Computed values

1. Sr3NbO6 (P21/c, #14): r2SCAN meta-GGA site-resolved magnetic moment (Nb) -0.03 Bohr magnetons
2. CoIr3 (Pmm2, #25): r2SCAN meta-GGA site-resolved magnetic moment (Co) 2.17 Bohr magnetons
3. MnAu3Zn2 (P4/mmm): r2SCAN meta-GGA site-resolved magnetic moment (Mn) 4.21 Bohr magnetons
4. Hf4FeBi2 (I4/mcm, #140): r2SCAN meta-GGA site-resolved magnetic moment (Fe) 1.67 Bohr magnetons
5. Sr2MnGaTe5 (Cmc21, #36): r²SCAN+rVV10 site-resolved magnetic moment (Mn) 4.16 Bohr magnetons
6. YSc2Rh (Cmcm, #63): r2SCAN meta-GGA site-resolved magnetic moment (Y) 0.10 Bohr magnetons, site-resolved magnetic moment (Sc) 0.14 Bohr magnetons, site-resolved magnetic moment (Rh) 0.03 Bohr magnetons
7. Li2CaGdF8 (I-4, #82): r2SCAN meta-GGA site-resolved magnetic moment (Gd) 6.77 Bohr magnetons
8. Cs2VF6 (Immm, #71): r²SCAN+U site-resolved magnetic moment (V) 0.78 Bohr magnetons
9. copper(II) bisulfate (P21/c, #14): r²SCAN+U site-resolved magnetic moment (Cu) 0.78 Bohr magnetons
10. CuAmCl6 (C2/m, #12): r²SCAN+rVV10 site-resolved magnetic moment (Cu) -0.62 Bohr magnetons, site-resolved magnetic moment (Am) 5.19 Bohr magnetons
11. Li3MnV4O12 (P1): r²SCAN+U site-resolved magnetic moment (Mn) 4.11 Bohr magnetons
12. W2CrRh9 (P4/mmm): r2SCAN meta-GGA site-resolved magnetic moment (W) 0.07 Bohr magnetons, site-resolved magnetic moment (Cr) 3.00 Bohr magnetons
13. Cs2AmCl6 (I4/mmm, #139): r²SCAN+rVV10 site-resolved magnetic moment (Am) 5.07 Bohr magnetons
14. CaW2O6 (C2/m, #12): r²SCAN+U site-resolved magnetic moment (W) 0.46 Bohr magnetons
15. FeNi (I41/amd, #141): r2SCAN meta-GGA site-resolved magnetic moment (Fe) 3.02 Bohr magnetons, site-resolved magnetic moment (Ni) 0.84 Bohr magnetons; vs expt.: Fe0.5Ni0.5 (alloy, Fm-3m): ordered moment = 2.6 μB (for Fe, neutron diffraction and magnetometry); FeNi (alloy, Fm-3m): ordered moment = 0.6 μB (for Ni, neutron diffuse scattering)
16. YbCmS3 (Cmcm, #63): r2SCAN meta-GGA site-resolved magnetic moment (Yb) -0.71 Bohr magnetons, Cm local moment m_Cm 6.70 Bohr magnetons
17. RbCaUI6 (P-31c, #163): r²SCAN+U site-resolved magnetic moment (U) 2.87 Bohr magnetons
18. Sr8Y (I4/mmm, #139): r2SCAN meta-GGA site-resolved magnetic moment (Y) 0.68 Bohr magnetons
19. Na3Ag3CuF8 (C2/m, #12): r2SCAN meta-GGA site-resolved magnetic moment (Cu) 0.77 Bohr magnetons
20. Co6NiPt5 (Immm, #71): r2SCAN meta-GGA site-resolved magnetic moment (Ni) 0.86 Bohr magnetons
21. K2NpF8 (I4/mmm, #139): r2SCAN meta-GGA site-resolved magnetic moment (Np) 0.94 Bohr magnetons
22. Na2MgRhF8 (Cmmm, #65): r2SCAN meta-GGA site-resolved magnetic moment (Rh) 0.57 Bohr magnetons